DFT results

At the r2SCAN meta-GGA level, GaAl(BO3)2 in R-3 shows a ΔHf of -2.65 eV atom⁻¹. At the PET-OMAD-S (machine-learned potential) level, TaMo2AlB8 in P6/mmm shows a C44 of 87.24 GPa, a Poisson's ratio (Voigt–Reuss–Hill average) of 0.236, a speed of sound (longitudinal, polycrystalline) of 7.448 km/s, a speed of sound (shear waves, polycrystal) of 4.378 km/s and an elastic Debye temperature θD of 702.9 K. At the r2SCAN meta-GGA level, Mg5Al7O16 in P2/m (remark: metallic, and in good metals electrons carry most of the heat) shows a B/G of 2.13, a longitudinal acoustic velocity of 9.35 km/s, a speed of sound (transverse waves) of 5.02 km/s, a mean sound velocity vm of 5.61 km/s, a Debye temperature θD of 785 K and a κph,min of 2.4 W/m-K. According to r²SCAN+U, Gd2CoPo2O6(SO4)2 in P-1 has a site-averaged Gd spin moment (incl. induced contributions) of 7 μ_B and a site-averaged Co spin moment (incl. induced contributions) of 3 μ_B. At the r²SCAN+U level, the (11-23) face of NaBi2FeO6 in R3 shows a surface energy per unit area of 0.70 J m⁻². At the r²SCAN+U shifted to the HSE06 gap level, VSi2O6 in Pbca shows a refractive index n (λ → ∞) of 1.86, a high-frequency dielectric constant of 3.46, a real part of the complex refractive index at 589 nm of 1.92, a Δn (long-wavelength limit) of 0.069, a birefringence at a wavelength of 589 nm of 0.071 and an Abbe value of 13. At the r2SCAN meta-GGA level, amorphous W68Co12Si12Zr8 (remark: a learned potential made the glass) shows a mass density of 15.135 g/cm^3, a mean coordination number of 12.54, an average bond distance of 2.830 Å and a formation energy per atom of 0.187 eV atom⁻¹. At the DFT-LDA level, β-SrCN2 in R-3m shows an average electron effective mass of 0.58 mₑ. According to r2SCAN meta-GGA, Ba2Mg2As2O in C2/m has a bulk modulus of 52 GPa. According to r²SCAN+D4+SOC, Ca4CuAu3Ga2 in Cm has a mean atomic volume of 22.0 Å3/atom. According to DFT (PBEsol), AgZn4Al2 in C2/m has a bulk modulus of 82 GPa. At the r2SCAN meta-GGA level, ordered Sr0.2Ca0.8Pd in P4/mmm shows a main component Vzz of the EFG tensor at Sr of -3.14 ×10²¹ V/m², an EFG asymmetry parameter η at the Sr site of 0.00, a size of the Sr NMR quadrupolar coupling CQ of 23.1 MHz and a maximum strontium nuclear quadrupole resonance (NQR) frequency of 3.85 MHz. According to r²SCAN + spin-orbit coupling, hole transport in Ca2TeO5 in C2/c has a S (900 K, doping 1e+18 cm⁻³) of 758 uV/K, a S (900 K, doping 1e+19 cm⁻³) of 560 uV/K, a S (900 K, doping 1e+20 cm⁻³) of 363 uV/K and a S (900 K, doping 1e+21 cm⁻³) of 177 uV/K. According to r²SCAN+rVV10, LiAlHO in P63/mmc has a mean atomic volume of 8.9 Å3/atom. At the r²SCAN + spin-orbit coupling level, V2MoSe6 in C2/m shows an orbital moment μL of V for spins parallel to [0.68 0 1] of -0.008 μ_B and a m_orb(V) for M ∥ b of -0.008 μ_B. According to r²SCAN+rVV10, cubic NbC (100) on top of tetragonal TaO2 (110) has a work of separation W_sep of 1.33 J m⁻² and a closest atomic contact across the interface of 2.11 Å. According to r²SCAN+rVV10, LiInI4 in P2_1/c has a mean atomic volume of 37.8 Å3/atom. When it is measured, the volume is 40.04 Å³/atom (diffraction). At the r2SCAN meta-GGA level, FeSn4 in I4/mmm shows an orbital-resolved DOS at EF for Fe 3d (eV⁻¹ per Fe atom) of 0.57, an orbital-resolved DOS at EF for Sn 5s (eV⁻¹ per Sn atom) of 0.059 and an orbital-resolved DOS at EF for Sn 5p (eV⁻¹ per Sn atom) of 0.24. At the r2SCAN meta-GGA level, Zr4MoC5 in R-3m (remark: metallic, and in good metals electrons carry most of the heat) shows a B/G of 1.41, a longitudinal acoustic velocity of 8.40 km/s, a speed of sound (transverse waves) of 5.07 km/s, a mean sound velocity vm of 5.61 km/s, a Debye temperature θD of 721 K and a κph,min of 1.9 W/m-K. According to r²SCAN+rVV10, C30H24CdN4O8 in P-1 has an elastic modulus c24 of 4.3 GPa, an elastic modulus c25 of -1.8 GPa, an elastic modulus c26 of -3.6 GPa, an elastic modulus c34 of 11.0 GPa, an elastic modulus c35 of -1.9 GPa and an elastic modulus c36 of -13.8 GPa. According to r²SCAN with HSE06 band edges, crystalline Ti3NbC4 on top of amorphous HfO2, with 2 O/nm² at the interface (remark: a learned potential made the glass; doubtful) has a hole injection barrier of 4.225 eV. According to r2SCAN meta-GGA, ordered Zr0.25Ti0.75O2 in Pm ([010] axis strained uniaxially by +2.4%) has a calculated Eg (direct) of 2.944 eV. According to HSE06 hybrid DFT, K2TcO4 in C2/m has a max. abs. magnetic moment per Tc atom (within atomic spheres) of 0.42 μ_B. According to HSE06 hybrid DFT, BaEuZnS3 in Cmcm has a calculated minimum direct band gap of 1.15 eV. According to r²SCAN+U, Mg2VWO6 in P1 has a Bader partial charge averaged over Mg sites of 1.76 e, a Bader partial charge averaged over V sites of 1.96 e, a Bader partial charge averaged over W sites of 2.87 e and a Bader partial charge averaged over O sites of -1.39 e. According to TM, a neutral vacancy on the hafnium sublattice in half-Heusler HfRhAs (relative to the pure elements, supercell of 24 atoms) has an E_f of 4.64 eV. At the r2SCAN meta-GGA level, an interstitial carbon atom in ZrAl3-type MgPd3 shows an interstitial carbon binding energy of -0.20 eV, a relaxation volume of one C interstitial of 9.1 Å^3 and a Δμ_tot of the cell upon incorporation of a single C atom of 0.00 μ_B. According to r2SCAN meta-GGA, Ba2PmAg5S6 in C2/m (remark: 4f levels left out) has an E_hull of 0.0 meV per atom and a ρ of 5.78 g/cm^3. According to r2SCAN meta-GGA, Sc3AlN2 in P63/mmc has a main component Vzz of the EFG tensor at Al of -5.49 ×10²¹ V/m², an EFG asymmetry parameter η at the Al site of 0.00, a size of the Al NMR quadrupolar coupling CQ of 19.5 MHz, a maximum aluminum nuclear quadrupole resonance (NQR) frequency of 5.84 MHz, a main component Vzz of the EFG tensor at N of 0.42 ×10²¹ V/m² and an EFG asymmetry parameter η at the N site of 0.00. At the PBE0 level, a complex of a substitutional yttrium impurity at the zirconium site and a substitutional lanthanum impurity at the zirconium site in monoclinic ZrO2 in P2_1/c (remark: the host may rearrange around La_Zr–Y_Zr(+2); the host may rearrange around La_Zr–Y_Zr(+1)) shows a (2+/+) defect level above the top of the valence band of 0.76 eV. At the r2SCAN meta-GGA level, Li6O(PO4)Cl in F-43m shows an average electron effective mass of 0.59 mₑ. At the BEEF-vdW level, NiAs-type ScTe shows a density of states within about 0.4 eV of the Fermi energy of 0.873 states/eV per atom.